Simulation summary

tetragonal ordered Si<sub>0.5</sub>Ge<sub>0.5</sub> (space group P-4m2, no. 115)
functional: PET-OMat-S (machine-learned potential)
bulk modulus K: 72 GPa

cubic Ir<sub>2</sub>CuTe<sub>4</sub> (space group Fd-3m, no. 227)
functional: DFT-r2SCAN
bulk modulus K: 87 GPa

monoclinic Pd<sub>2</sub>CoLa<sub>8</sub> (space group C2/m, no. 12)
functional: DFT-r2SCAN
bulk modulus K: 29 GPa

rhombohedral BiSb<sub>3</sub>Te<sub>6</sub> (space group R3m, no. 160)
functional: r2SCAN+D4
bulk modulus K: 28 GPa
experimental value: BiSb3Te6 (alloy, R-3m): bulk modulus = 39 GPa (ultrasonic pulse-echo)